| Formula | Space group | System | experiment | Method | Remark | Result |
|---|---|---|---|---|---|---|
| ZnBe2S3 | Fdd2 | Zn vacancy | - | r2SCAN with HSE06 band edges | further charges may be stable | zero phonon line (electron capture at charge -1) 2.50 eV; relaxation energy (electron capture at charge -1) 0.38 eV; mean phonon energy (electron capture at charge -1) 54 meV; lower bound on the Huang Rhys factor (electron capture at charge -1) 7.1; classical barrier to nonradiative capture (electron capture at charge -1) 2.91 eV; emission peak if radiative (electron capture at charge -1) 2.12 eV |
| monoclinic Sc3In2Te6 | C2/m | - | - | r2SCAN+rVV10 | - | unscreened plasma energy of free electrons 2.10 eV; least unscreened plasma energy over polarisations 1.86 eV; lowest plasmon 15.21 eV; sunlight absorbed by an opaque piece 63 %; daylight through a 10 nm film 30 %; width of hyperbolic range 0.00 eV |
| BaMgAl | C2/m | - | - | DFT-r2SCAN | - | quadrupole coupling size (Mg) 3.44 MHz; highest NQR line (Mg) 0.912 MHz; field gradient Vzz (Al) -0.90 ×10²¹ V/m²; field gradient's asymmetry (Al) 0.73; quadrupole coupling size (Al) 3.19 MHz; highest NQR line (Al) 0.882 MHz |
| triclinic C18H17FO2S | P-1 | - | - | DFT-HSE06 | - | theoretical band gap 4.31 eV |
| tetragonal Nd5Ir3 | P4/ncc | - | formation enthalpy = -477.6 kJ/mol (powder, direct synthesis calorimetry) | DFT-r2SCAN | - | energy of formation -0.69 eV/atom |
| Ta5CrRu4 | P4/mmm | - | - | DFT-r2SCAN | - | mean Bader charge (Ta) 1.02 e; mean Bader charge (Cr) -0.24 e; mean Bader charge (Ru) -1.22 e |
| orthorhombic KLi2Bi | Pmmn | - | - | r2SCAN+rVV10 | - | energy above hull 0.0 meV/atom; cohesive energy 2.28 eV/atom; density 3.82 g/cm³; formation energy with spin-orbit coupling -0.583 eV/atom |
| Ca2MnAl2Si3O12(OH) | P21/m | - | - | r2SCAN+U | - | electrons per atom (filled shells, Si 3p) 0.9; band centre from the valence band top (filled shells, Si 3p) -4.82 eV; electrons per atom (filled shells, O 2p) 5.2; band centre from the valence band top (filled shells, O 2p) -3.23 eV |
| tetragonal niobium monoarsenide | I41md | (100) biaxial strain, ε∥ = +2.4%, ε⊥ = 0 | unstrained NbAs (I41md): band gap = 0 eV (a metal, no gap) | DFT-PBEsol | - | theoretical band gap 0.00 eV |
| trigonal PtCu2 | P-3m1 | - | - | the RPA on formation and cohesion (on r2SCAN's orbitals) | - | cohesive energy by the RPA 4.13 eV per atom; formation energy by the RPA -0.10 eV per atom |
| NASICON-type NaSn2(PO4)3 | R-3 | - | - | DFT-r2SCAN | - | hole mass (in the ab plane) 15 m_e; hole mass (along c) 9.7 m_e |
| Dy/AlSb(001) metal-semiconductor junction | - | - | - | r2SCAN with HSE06 band edges | this method failed a lab check: a barrier's change between two contacts on one III–V crystal; this method failed a lab check: a barrier's change between two nitrides or other such compounds on Si or Ge; 4f levels left out | electron barrier 0.42 eV; hole barrier 1.16 eV |
| monoclinic Sn3SeS3 | P21/m | - | - | r2SCAN+rVV10 | - | mean on site force constant (Sn) 105 N/m; mean on site force constant (Se) 95 N/m; mean on site force constant (S) 95 N/m |
| Ra2SrPaO6 | C2/m | - | - | DFT-r2SCAN | - | field gradient Vzz (Ra) 13.1 ×10²¹ V/m²; field gradient's asymmetry (Ra) 0.92; field gradient Vzz (Sr) -2.20 ×10²¹ V/m²; field gradient's asymmetry (Sr) 0.15; quadrupole coupling size (Sr) 16.2 MHz; highest NQR line (Sr) 2.70 MHz |
| Cs4KI5 | I4/mmm | - | - | r2SCAN+rVV10 | - | mean electron mass 0.36 m_e |
| trigonal silver thioaluminate | P3m1 | Co on the Ag site (Co_Ag), with 11.1% cobalt | - | DFT-PBEsol | - | net spin moment of the cell 2 μB; largest spin moment on one atom 1.648 μB |
| CdPH | Ama2 | - | - | DFT-HSE06 | - | theoretical band gap 0.79 eV |
| monoclinic Ba2SiP2 | P21/c | - | - | r2SCAN + SOC | The undoped crystal's own electrons and holes change the coefficient by 10 μV/K or more up to 10¹⁸ per cm³ at 600 K and up to 10¹⁹ at 900 K, and the second set's often at heavier doping and lower temperature too. Those values, of which some even have their sign reversed, hang on the gap, and on giving electrons and holes the same relaxation time. r2SCAN usually makes a gap too narrow. HSE06 gives these bands a gap of 0.80 eV | undoped Seebeck coefficient (third, 300 K) -400 μV/K; undoped Seebeck coefficient (third, 600 K) -341 μV/K; undoped Seebeck coefficient (third, 900 K) 18 μV/K |
| hexagonal Zr3Ir2Zn3 | P-62m | - | - | DFT-r2SCAN | - | field gradient Vzz (Zr) 10.3 ×10²¹ V/m²; field gradient's asymmetry (Zr) 0.20; quadrupole coupling size (Zr) 43.9 MHz; highest NQR line (Zr) 13.1 MHz; field gradient Vzz (Zn) -3.97 ×10²¹ V/m²; field gradient's asymmetry (Zn) 0.97 |
| monoclinic Eu3B2S6 | C2/c | - | - | DFT-HSE06 | - | theoretical band gap 1.73 eV |
| monoclinic Hf2ZrTi3N6 | C2/m | at 6 GPa | - | PBEsol+DMFT | - | largest lasting moment of a d shell in the paramagnet 0.117 μB; largest instantaneous moment of a d shell 1.436 μB; mass enhancement of the quasiparticles 1.145 |
| Zn4(P2S6)3 | C2/m | electrons | - | HSE06 + SOC | - | Seebeck coefficient at 900 K (doping 1e+18 per cm³) -685 μV/K; Seebeck coefficient at 900 K (doping 1e+19 per cm³) -486 μV/K; Seebeck coefficient at 900 K (doping 1e+20 per cm³) -287 μV/K; Seebeck coefficient at 900 K (doping 1e+21 per cm³) -73 μV/K |
| monoclinic La5Re2O12 | C2/m | - | - | DFT-r2SCAN | - | volume 15.2 Å³/atom |
| orthorhombic Ni3GeAs | Pmmn | - | - | DFT-r2SCAN | - | field gradient Vzz (Ge) -11.4 ×10²¹ V/m²; field gradient's asymmetry (Ge) 0.31; quadrupole coupling size (Ge) 54.2 MHz; highest NQR line (Ge) 8.96 MHz; field gradient Vzz (As) -8.44 ×10²¹ V/m²; field gradient's asymmetry (As) 0.39 |
| rhombohedral SbSiTe3 | R-3 | - | - | DFT-r2SCAN | - | bulk modulus 17 GPa |
| tetragonal NaAgCuF6 | P42nm | - | - | r2SCAN shifted to the HSE06 gap | - | theoretical onset above band gap 0.11 eV; onset of direct absorption at 10 per μm 2.79 eV; direct absorption at 589 nm 0.00 per μm; efficiency of an ideal solar cell 0.5 μm thick by direct absorption 15.9 % |
| tetragonal FrRb2PdF5 | P4/mbm | - | - | DFT-r2SCAN | - | mean electron mass 48.00 m_e |
| hexagonal Ba3Ta6Si4O26 | P-62m | T/K = 600 | - | DFT-r2SCAN | - | isochoric heat capacity 2.66 MJ/(m³ K) |
| TaP(001) (I41md) on top of PtS(101) (P42/mmc) | - | - | - | r2SCAN+rVV10 | - | shortest distance across 2.38 Å |
| orthorhombic TlCdScF6 | Imma | - | - | DFT-r2SCAN | - | electrons per atom (filled shells, Tl 6s) 1.9; band centre from the valence band top (filled shells, Tl 6s) -1.81 eV; electrons per atom (filled shells, Tl 6p) 0.3; band centre from the valence band top (filled shells, Tl 6p) -1.72 eV; electrons per atom (filled shells, Cd 4d) 9.9; band centre from the valence band top (filled shells, Cd 4d) -4.56 eV |
| triclinic calcium manganese diphosphate | P-1 | T/K = 600 | - | r2SCAN+U | - | lattice thermal conductivity within one 100 nm grain (a) 1.3 W/(m K); lattice thermal conductivity within one 100 nm grain (b) 1.6 W/(m K); lattice thermal conductivity within one 100 nm grain (c) 1.5 W/(m K) |
| cubic Ni4CoGeO8 | F-43m | - | - | r2SCAN+U | - | energy of formation -1.36 eV/atom |